Formula	experimental value	Functional	Computed G0W0+BSE optical gap [eV]	Lowest G₀W₀-BSE excitation energy at Q = 0 [eV]	Computed exciton binding energy included in the optical gap [eV]
zircon scandium vanadate	optical gap = 3.49 eV (77 K, lowest band of the luminescence excitation spectrum)	G0W0 with the Bethe-Salpeter equation (from r²SCAN)	4.07	4.07	0.61